DFT results

* PbFCl-type zirconium oxysulfide: r²SCAN energy above the ground-state hull 29 meV/atom, atomization energy per atom 6.60 eV atom⁻¹, density ρ 5.60 g/cm³; vs observed: ZrOS (cubic, P213): density 4.87 g/cm³
* Np2Br3Cl3 in P-6: r²SCAN+rVV10 effective mass of holes in the c direction 46 mₑ
* FrH4I3 in C2/m: r²SCAN + spin-orbit coupling valence-band spin-splitting energy 0.00 meV, valence-band linear Rashba/Dresselhaus spin-splitting coefficient 0.00 eV Å, conduction-electron spin splitting 0.00 meV, k-linear conduction-band spin-splitting coefficient 0.00 eV Å
* Ga2Al2Sn in P4/mbm: r²SCAN perceptual lightness L* 97, color coordinate a* 0.00, b* 1, chroma (C*ab) 1
* SrAg2BiF8 in P-1: r²SCAN on-site magnetic moment m_Ag 0.33 μ_B
* Cd2Si2AsP3 in C2, (101) surface: r²SCAN surface energy σ 0.78 J/m2
* Cu5V2O10 in P21/c: HSE clamped-ion dielectric permittivity ε(∞) 4.55, refractive index 2.13, optical anisotropy Δn 0.144, reflectivity below the band gap 0.131, electronic polarizability volume 25.8 Å³ per formula unit
* SrCaFeO4 in I4mm: r²SCAN average spin moment ms per Fe site including the moments it induces 3.77 μ_B
* SnAs in I4mm: r²SCAN+rVV10 Vzz(Sn) -3.62 ×10²¹ V/m², Sn quadrupolar asymmetry parameter ηQ 0.00, Vzz(As) -5.78 ×10²¹ V/m², As quadrupolar asymmetry parameter ηQ 0.00, As NQCC (absolute value) 43.5 MHz, highest zero-field quadrupole resonance frequency of the As nuclei 21.7 MHz
* Pt2Zn3In2 in P6_3/mmc: r²SCAN reflectivity (450 nm) 38 %, reflectivity (550 nm) 65 %, reflectivity (633 nm) 73 %, reflectivity (650 nm) 76 %
* SrCu, slab model of the (11-20) surface, ~8 Å thick: HSE (remark: doubtful: this k-mesh is coarse for a metal) electron work function 2.71 eV
* SrCu3Si2 in C2/m: r²SCAN plasma frequency 4.55 eV, RMS Fermi velocity 5.68 ×10⁵ m/s, product of resistivity and mean free path 14.3 ×10⁻¹⁶ Ω m², smallest intraband plasma frequency 3.24 eV, maximum plasma frequency 6.01 eV, ρλ along the most favorable axis 8.64 ×10⁻¹⁶ Ω m²
* Mg3Ag4Al4 in Immm: r²SCAN reflectivity (450 nm) 67 %, reflectivity (550 nm) 72 %, reflectivity (633 nm) 75 %, reflectivity (650 nm) 75 %
* galena (lead sulphide) in Fm-3m: rVV10 V/N 27.4 Å³/atom; vs observed: volume 25.98 Å³/atom (200 K, diffraction)
* CoPt4 in I4/mmm, -0.8% biaxial strain in the (001) plane: MACE-MPA-0 (machine-learned potential) V/N 14.8 Å³/atom
* CdMnSe2 in R3m: r²SCAN (remark: not the ground state) V/N 27.3 Å³/atom